Q: What does r2SCAN+U give for V₂FeBaNa₂O₈ (P3̄m1)?
A: The formation energy from the elements is -2.47 eV per atom.

When unstrained Zn (P63/mmc) is measured, a = 2.665, c = 4.947 Å (293 K). When unstrained Zn (hexagonal, P63/mmc) is measured, the density is 7.1 g/cm³.
Task: estimate the PBEsol result for hcp zinc (-2.4% biaxial strain in the (0001) plane).
Answer: a 2.571 Å, c lattice constant 5.052 Å, ρ 7.510 g/cm³, mean nearest-neighbor separation 2.571 Å, minimum distance from Zn to its nearest neighbors 2.571 Å and largest Zn–ligand distance in the first coordination shell 2.930 Å

Task: estimate the PET-OMAD-S (machine-learned potential) result for BeH2 (P42/mnm).
Answer: softest optical mode frequency at q = 0 (negative if unstable) 205.0 cm-1

Task: estimate the PET-MAD-S 1.6 (machine-learned potential) result for AlYN₂ (P3m1).
Answer: softest optical mode frequency at q = 0 (negative if unstable) 176.4 cm-1

Q: What does r2SCAN's bands fitted to HSE06's (with spin-orbit coupling) give for ZrSe₂ (zirconium diselenide) (P3̄m1)?
A: The E_g of the adopted band structure in HSE06 with spin-orbit interaction is 0.43 eV.

Q: What does PBE0 give for TaScO₃F₂ (Pba2)?
A: The formation energy from the elements is -3.51 eV per atom.

Q: What does r2SCAN+rVV10 give for Na₄KCl₅ (C2/m)?
A: The ρ is 2.20 g/cm³, the energy above the convex hull of competing phases is 18 meV/atom and the atomisation energy per atom is 3.36 eV per atom.

Task: estimate the PBEsol result for NaInO₂ (sodium indate) (R3̄m) (+1% uniaxial strain along [0001]).
Answer: softest optical mode frequency at q = 0 (negative if unstable) 141.6 cm-1, mean κ_lat (T = 300 K) 9.739 W/m·K, phonon thermal conductivity perpendicular to the c-axis at room temperature 12.48 W/m·K and average lattice thermal conductivity of the isotopically pure crystal at room temperature 9.749 W/m·K

Task: estimate the r2SCAN+rVV10 with independent particles and HSE06's gap, at 589 nm result for Janus SnSeS (P3m1).
Answer: refractive-index anisotropy Δn at 589 nm (when below the direct energy gap) 0.092 and index of refraction at λ = 589 nm (if hν is below the direct bandgap) 3.27

Task: estimate the PET-OMat-S (machine-learned potential) result for NbSiC2 (P63mc).
Answer: bulk modulus B_0 184 GPa

Task: estimate the r2SCAN result for ZnZr₃ (Pm3̄m).
Answer: formation energy from the elements -0.13 eV per atom

Q: What does LDA give for chalcopyrite CaGeN₂?
A: The ρ is 4.64 g/cm³.

Q: What does r2SCAN give for FeTa₂H₂ (I4/mmm)?
A: The site magnetic moment (max.) is 2.03 μB, the magnetisation μ_0M is 0.00 T, the magnitude of the spin polarization at the Fermi level is 0.0 % and the magnetic energy difference ΔE = E_other − E_FM (lowest-energy other order) is -14 meV per magnetic atom.

Task: estimate the r2SCAN result for Os₃K₂O₈ (C2/m).
Answer: net magnetic moment μ 0.00 Bohr magnetons per atom

Q: What does PBE give for ZnMg₄O₅(001) surface (Immm) (22.6 Å film)?
A: The mean nearest-neighbor separation is 2.094 Å, the film thickness (nucleus to nucleus) is 21.02 Å and the shortest interatomic distance d_min is 1.999 Å.

Task: estimate the PBE result for Pd5Pt4Pb (Cmmm).
Answer: energy above the convex hull of competing phases 32 meV/atom

Q: What does r2SCAN+rVV10 give for Sc₄NaSe₅ (R3m)?
A: The V/N is 21.3 Å³/atom.

Q: What does r2SCAN+rVV10 give for Cu₄Cs₂O₃(100) surface (C2/m)?
A: The surface energy σ is 0.20 J m⁻².

Task: estimate the r2SCAN+U result for Cs2AgFeF6 (Fm-3m).
Answer: net magnetic moment μ 0.00 Bohr magnetons per atom

Task: estimate the r2SCAN result for KLaF4 (I41/amd).
Answer: net magnetic moment μ 0.00 Bohr magnetons per atom

Q: What does PBE give for cubic HfO2 (Fm-3m)?
A: The electron effective mass m* is 0.83 mₑ.

Task: estimate the r2SCAN result for Cs3BaClF4 (I4/mcm).
Answer: V/N 29.2 Å³/atom

Task: estimate the PBE result for WTaLiO₆ (Ima2).
Answer: ρ 5.42 g/cm³, energy above the convex hull of competing phases 62 meV/atom and atomisation energy per atom 6.51 eV per atom

Q: What does PBEsol give for chalcopyrite AlGaAs₂?
A: The directionally averaged hole effective mass (harmonic mean) is 0.159 mₑ, the Voigt–Reuss–Hill shear modulus is 41.12 GPa, the aggregate Young's modulus Y (VRH) is 103.4 GPa, the elastic modulus C11 is 108.6 GPa and the elastic modulus C12 is 51.98 GPa.

Q: What does PBEsol give for Al₂InSbAs₂ (I4̄m2) (remark: without LO-TO splitting)?
A: The highest phonon wavenumber at q = 0 (without LO–TO splitting) is 351 cm-1.

Q: What does r2SCAN+rVV10 give for IrRhBa₂N₂ (I4/mmm)?
A: The bulk modulus B_0 is 94 GPa.

Task: estimate the HSE06 with spin-orbit coupling result for La2Bi3Te3I9 (Cm).
Answer: HSE06 band gap including spin-orbit coupling 0.85 eV, HSE06 spin splitting at the valence band maximum 166 meV, coefficient of the k-linear term in the valence-band-edge spin splitting calculated with HSE06 1.47 eV Å, Rashba character of the spin texture around the valence band maximum in HSE06 49 %, HSE06 share of the spin texture along one axis near the VBM 100 % and overall weight of one spin axis in the VB-edge spin texture with the HSE06 hybrid functional 100 %

Q: What does r2SCAN give for Mo₂VP₃ (P6₃/mmc)?
A: The ρ is 6.62 g/cm³, the energy above the convex hull of competing phases is -1 meV/atom, the atomisation energy per atom is 5.13 eV per atom and the total density of states (TDOS) at E_F is 0.43 per eV per atom.

In experiments on Zn5La (P6/mmm), the volume is 18.36 Å³/atom (296 K, diffraction).
Q: What does LDA give for Zn₅La (P6/mmm)?
A: The V/N is 16.7 Å³/atom.

Task: estimate the r2SCAN+rVV10 result for HgKCl₃ (P4/mmm).
Answer: calculated minimum vertical gap between the valence and conduction bands 3.02 eV

Task: estimate the PET-OMAD-S (machine-learned potential) result for ZnCd₂S₃ (Imm2) (remark: without LO-TO splitting).
Answer: highest phonon wavenumber at q = 0 (without LO–TO splitting) 313 cm-1

Task: estimate the PBEsol result for PdBa₂O₃ (Immm) (remark: without LO-TO splitting).
Answer: highest phonon wavenumber at q = 0 (without LO–TO splitting) 540 cm-1